Calculated properties

We ran r²SCAN on hexagonal Ga2Sr (P6/mmm) (on the lattice of LaGa2) and found that its computed band gap is 0.00 eV.
We ran HSE06 on tetragonal Bi2Mg2NaCs (P4mm) and found that its computed band gap is 0.67 eV.
We ran HSE06 on Rb2CaNiBr6 (Fm-3m) and found that its computed band gap is 3.45 eV.
When orthorhombic In3Se (Imm2) is calculated with r2SCAN+rVV10, the computed band gap is 0.00 eV.
When K2Mg2PAs (P4mm) is calculated with DSH, the computed band gap is 2.53 eV.
When Sr6SnSi2 (Immm) is calculated with HSE06, the computed band gap is 0.00 eV.
When cristobalite-type BPO4 (I-4) is calculated with r2SCAN0, the computed band gap is 10.82 eV.
We ran HSE06 on trigonal Ag2KRbPo2 (P-3m1) and found that its computed band gap is 0.45 eV.
When Li4SnTe4 (Aea2) is calculated with HSE06, the computed band gap is 1.98 eV.
When Ni3(PO4)(P2O7) (P21/c) is calculated with r2SCAN+U, the computed band gap is 0.33 eV.
We ran HSE06+D3 on monoclinic C18H8N4O2 (C2/m) and found that its computed band gap is 2.87 eV.
When tetragonal Pd2Ni2GeTi (P4mm) is calculated with PBEsol, the computed band gap is 0.00 eV.
We ran r²SCAN on BaW2O7 (P21/c) and found that its computed band gap is 3.10 eV.
We ran r²SCAN on full-Heusler Ga2RhLi and found that its computed band gap is 0.00 eV. When it is measured, the band gap is 0 eV (a metal, no gap).
When tetragonal InMg8 (I4/mmm) is calculated with PBEsol+D3(BJ), the computed band gap is 0.00 eV.
When orthorhombic Ga2Cu3Ca (Cmcm) is calculated with r²SCAN, the computed band gap is 0.00 eV.